Calculated properties

Within r²SCAN, hexagonal NaInO₂ (sodium indate) [P6₃/mmc, hexagonal] is found to have a computed VBM–CBM gap of 1.33 eV. As measured, NaInO2 (rhombohedral delafossite, R-3m) has a band gap of 3.9 eV (powder, diffuse reflectance spectroscopy).
Within GW (G₀W₀@PBE), rhombohedral LiS₂Y [R-3m, rhombohedral] is found to have a computed Eg (direct) of 4.233 eV.